We ran PBEsol on LaBi2O4Cl (P4/mmm) (remark: without LO-TO splitting) and found that its highest optical phonon frequency at Γ is 505 1/cm. When cubic KNa₂Sb (Fm3̄m) (at 3 GPa) is calculated with PBEsol, the average volume per atom is 25.3 Å³/atom. When tetragonal ZrBeAs (P4/nmm) is calculated with r2SCAN, the average volume per atom is 15.6 Å³/atom. As measured, TiCoSb (F-43m) has a highest zone-centre phonon of 264 cm⁻¹ (half-Heusler, 300 K, Raman spectroscopy). When half-Heusler titanium cobalt antimonide (F4̄3m) is calculated with PET-OMAD-S (machine-learned potential) (remark: without LO-TO splitting), the highest optical phonon frequency at Γ is 248 1/cm. When CsPbF3 (R3c) is calculated with at 0 K, r2SCAN, the max. clamped EO coefficient rij is 9.38 pm/V, the max. n³r^S is 43.6 pm/V and the maximum clamped electro-optic figure of merit n³r/ε (ε along the field) is 3.17 pm/V. We ran r2SCAN on rhombohedral PbGaBr₃ (R3c) and found that its electron density-of-states effective mass is 4.173 mₑ, its lightest principal electron mass is 0.948 mₑ, its effective electron mass mn* in the direction of largest mass is 1.45 mₑ, its interband spacing to the next-higher band at the electron band edge is 0.13 eV, its hole DOS mass is 1.48 mₑ and its lowest hole effective mass in any crystal direction is 0.803 mₑ. When tetragonal SrAuCl (P4/nmm) is calculated with r2SCAN+rVV10, the ρ is 6.45 g/cm3 and the cohesive energy Ec is 3.92 eV per atom. We ran PBE on orthorhombic ordered Na₀.₅Li₀.₅CuSe (Immm) (-2% biaxial strain in the (001) plane) and found that its calculated E_gap is 0.81 eV.